First-principles data

According to r2SCAN+rVV10, TlAsTe2 in R-3m (remark: without LO-TO splitting) has a highest optical phonon frequency at Γ of 160 cm-1. According to SevenNet-l3i5 (machine-learned potential), HfNbC$_2$ in P-3m1 (remark: without LO-TO splitting) has a highest optical phonon frequency at Γ of 631 cm-1. Measurements on AlP (F-43m) find a zone-centre TO phonon of 54.62 meV (zincblende, 300 K). At the PET-OMat-S+D3(BJ) (machine-learned potential) level, B3 AlP (remark: without LO-TO splitting) shows a highest optical phonon frequency at Γ of 443 cm-1. At the r²SCAN level, Sc$_2$Se$_3$ in C2/m (remark: without LO-TO splitting) shows a highest optical phonon frequency at Γ of 304 cm-1. At the GGA-PBEsol level, NiCu$_2$ in Immm (remark: without LO-TO splitting) shows a highest optical phonon frequency at Γ of 246 cm-1. Experiment gives unstrained ZnS (F-43m) a highest zone-centre phonon of 277.5 cm⁻¹ (16 K, Raman scattering). At the GGA-PBEsol level, 2H-ZnS ((0001)-plane biaxial strain: +2.25%, cell clamped out of plane) (remark: without LO-TO splitting) shows a highest optical phonon frequency at Γ of 323 cm-1. At the GGA-PBEsol level, Hf2ZrC2N in P-3m1 (remark: without LO-TO splitting) shows a highest optical phonon frequency at Γ of 643 cm-1. According to r2SCAN+rVV10, CaMgP$_2$Se$_6$ in R3 (remark: without LO-TO splitting) has a highest optical phonon frequency at Γ of 484 cm-1. According to GGA-PBEsol, HfTaNb$_2$C$_4$ in I-4m2 (remark: without LO-TO splitting) has a highest optical phonon frequency at Γ of 651 cm-1. According to r²SCAN, YAgS$_2$ in I4$_1$md (remark: without LO-TO splitting) has a highest optical phonon frequency at Γ of 297 cm-1. At the r²SCAN level, TbBiNb2O8 in C2 (remark: without LO-TO splitting) shows a highest optical phonon frequency at Γ of 792 cm-1. When AlAs (F-43m) is measured, the highest zone-centre phonon is 363 cm⁻¹ (zinc blende, Raman). At the PET-OMAD-S (machine-learned potential) level, AlAs (remark: without LO-TO splitting) shows a highest optical phonon frequency at Γ of 350 cm-1. According to GGA-PBEsol, MgZnO2 in P-6m2 (-1% biaxial strain in the (0001) plane) (remark: without LO-TO splitting) has a highest optical phonon frequency at Γ of 535 cm-1. At the GGA-PBEsol level, delafossite CuRhO$_2$ in R-3m (remark: without LO-TO splitting) shows a highest optical phonon frequency at Γ of 688 cm-1. Experimentally, BN (P63/mmc) has a highest zone-centre phonon of 1365 cm⁻¹ (hexagonal layered (h-BN), powder, Raman spectroscopy). According to r2SCAN+D4, h-BN in P63/mmc (remark: without LO-TO splitting) has a highest optical phonon frequency at Γ of 1374 cm-1. According to GGA-PBEsol, WC-type TaN (+2.25% [1-100] uniaxial strain, lateral dimensions fixed) (remark: without LO-TO splitting) has a highest optical phonon frequency at Γ of 533 cm-1.